Calculated properties

## orthorhombic LiNbCo2B8 in Amm2
DFT (r2SCAN) results
mass per unit volume: 5.15 g/cm3
formation energy with respect to competing phases: 80 meV atom⁻¹
atomization energy per atom: 5.90 eV atom⁻¹
DOS at E_F: 0.29 per eV per atom

## LuCu2O4 in I41/a, (211) surface, ending in O over Cu, from the bulk band edges
hybrid DFT (HSE06) results
surface EA: 4.32 eV

## orthorhombic ZrNiGe in Pnma
DFT (r2SCAN) results
main component V_zz of the EFG tensor at Zr: -3.85 ×10²¹ V/m²
asymmetry parameter η of the Zr EFG tensor: 0.13
modulus of the zirconium nuclear quadrupole coupling e²Qq/h: 16.4 MHz
highest-frequency Zr NQR line: 4.90 MHz
main component V_zz of the EFG tensor at Ni: 1.96 ×10²¹ V/m²
asymmetry parameter η of the Ni EFG tensor: 0.95

## Hf2Ta3Ga4 in P21/c
DFT (r2SCAN) results
number of electrons in occupied 5d states per Hf atom: 3.0
hafnium 5d band centre (filled states only, Fermi level at zero): -1.93 eV
number of electrons in occupied 5d states per Ta atom: 4.0
tantalum 5d band centre (filled states only, Fermi level at zero): -1.94 eV
number of electrons in occupied 4s states per Ga atom: 1.0
gallium 4s band centre (filled states only, Fermi level at zero): -7.03 eV

## Sr2Mg2Ni15 in R-3m
DFT (r2SCAN) results
ρλ along the worst axis: 17.1 ×10⁻¹⁶ Ω m²
transport spin polarisation: 56 %

## rhombohedral AgTaF6 (silver hexafluorotantalate) in R-3
DFT (r2SCAN) results
single-crystal elastic constant C15: -4.4 GPa

## tetragonal Zr4PtCu in I422
DFT (r2SCAN) results
E_f: -0.48 eV atom⁻¹

## tetragonal Hf2TiN3 in I4/mmm
HISS results
calculated band gap E_g: 0.00 eV

## BaSr3In6Ga2Ge15 in R3
DFT (r2SCAN) results
E_f: -0.28 eV atom⁻¹

## AgAlSiSe4 in I-4
DFT (PBEsol) results
electron band mass: 0.20 m0

## RbWSbO6 in Ima2
DFT (r2SCAN) results
electron band mass: 2.10 m0

## Y2ScN3 in P-3m1
DFT (r2SCAN) results
mass per unit volume: 5.40 g/cm3
formation energy with respect to competing phases: 52 meV atom⁻¹
atomization energy per atom: 6.42 eV atom⁻¹

## monoclinic HfTaSnSe6 in Cm, pressurized to 3 GPa
HSE06+D3(BJ) results
D(E) averaged from about 0.2 eV below to about 0.2 eV above E_F: 0.151 states/eV per atom

## monoclinic Pt2SnO6 in C2/m, calculated at 300 K
r2SCAN+rVV10 results
cubic anharmonic force as a percentage of the harmonic force at classical thermal displacements: 12
percent 4-phonon contribution to τ⁻¹ of heat-carrying phonons: 5
coherences' conductivity κ_C as a percentage of total lattice thermal conductivity: 0.00

## R-3m KPrS2(10-14) on F-43m InP(110)
r2SCAN+rVV10 results
ideal work of separation: 0.602 J m⁻²
d_min (film–substrate): 2.65 angstrom
interface dipole barrier: -1.33 eV

## CoPtO4 in Fdd2
r2SCAN+U results
μ_0M_s: 0.20 T
spin polarization at E_F: -97 %

## TaN(10-11) [P-62m]/cubic PbTe(100)
r2SCAN+rVV10 results
d_min (film–substrate): 2.48 angstrom

## Al4TiGeO10 in Amm2, on the lattice of Al4HfTiO10
DFT (PBEsol) results
wavenumber of the lowest-lying optical phonon at the Brillouin zone centre (negative if imaginary): 116.3 1/cm

## TbGa3 in P63/mmc
DFT (r2SCAN) results
average on-site harmonic force constant for terbium: 109 N/m
average on-site harmonic force constant for gallium: 87 N/m

## beta-zinc tetraborate
DFT (r2SCAN) results
B–O nearest-neighbor distance: 1.43 angstrom
Zn–O nearest-neighbor distance: 2.02 angstrom

## hexagonal SrAu2In in P63/mmc
DFT (r2SCAN) results
single-crystal elastic constant C11: 111 GPa
single-crystal elastic constant C12: 61.3 GPa
single-crystal elastic constant C13: 36.6 GPa
single-crystal elastic constant C33: 37.5 GPa
single-crystal elastic constant C44: 25.2 GPa

## monoclinic BaAgAsS3(110) surface in C2/m, outermost layer BaAgS, subsurface S
r2SCAN+rVV10 results
direction-averaged surface stress (tensile positive): 0.2 N/m

## simple hexagonal elemental tin
DFT (r2SCAN) results
single-crystal elastic constant C11: 89.6 GPa
single-crystal elastic constant C12: 62.6 GPa
single-crystal elastic constant C13: 8.4 GPa
single-crystal elastic constant C33: 148 GPa
single-crystal elastic constant C44: 27.8 GPa

## MoPd6Al in P4/mmm, W substituting for Mo, 1 in 4
DFT (PBEsol) results
substitution energy E_sub: -0.03 eV

## trigonal YTaN2O in P3221
DFT (PBEsol) results
remark: doubtful
electron band mass: 0.50 m0

## orthorhombic IrPTe in Pbca
r2SCAN with spin–orbit coupling results
remark: The undoped crystal's own electrons and holes change the coefficient by 10 μV/K or more up to 10¹⁸ per cm³ at 900 K, and the second set's often at heavier doping and lower temperature too. Those values hang on the gap, and on giving electrons and holes the same relaxation time. r2SCAN usually makes a gap too narrow. HSE06 gives these bands a gap of 1.54 eV
intrinsic charge-carrier density (n_i, 600 K): 3.6e+15 cm^-3
intrinsic charge-carrier density (n_i, 900 K): 2.4e+17 cm^-3

## orthorhombic IrIn2Sn in Cmcm
DFT (r2SCAN) results
atomic volume: 21.2 Å³ per atom

## cubic TiNb in Pm-3m
BLYP results
D(E) averaged from about 0.2 eV below to about 0.2 eV above E_F: 1.996 states/eV per atom
average electron speed at the Fermi level: 3.796 10⁵ m/s

## CdVO3 in Pnma
hybrid DFT (HSE06) results
lattice constant a: 14.33 angstrom
b: 3.566 angstrom
lattice parameter c: 5.285 angstrom
experimental value: a = 14.301, b = 3.598, c = 5.204 Å (diffraction, on the paper's own axes)

## rhombohedral Ba3Nb2O8(0001) grown on orthorhombic AlInN2(100) [wurtzite (11-20)]
r2SCAN+rVV10 with HSE06 band edges results
VBO (film − the substrate): -2.19 eV
CBO (film − the substrate): 1.48 eV

## rhombohedral BaCu4P2 in R-3m
DFT (r2SCAN) results
calculated band gap E_g: 0.00 eV

## NbRhCuIn in F-43m, (110) surface, 4.4 Å film
vdW-DF3-opt2 results
electron work function: 4.55 eV